Calculated properties

crystal & symmetry & theory & site-resolved spin magnetic moment of Ni [μ_B] & experimental value \\
\hline
gamma′-trinickel aluminide & No. 221 & vdW-DF2 & 0.27 & ordered moment 0.075 μB (cubic Cu3Au type (L1_2), for Ni, magnetisation) \\
O'3-sodium nickel oxide & - & revPBE+D3 & 0.71 & ordered moment 1 μB (monoclinic Jahn-Teller distorted layered structure, powder, for Ni, neutron diffraction) \\
Ni2Mo3O8 & No. 186 & optB86b-vdW & 1.50 & ordered moment 1.1 μB (hexagonal, polar honeycomb M2Mo3O8 type, single crystal, for Ni, 2 K, single-crystal neutron diffraction) \\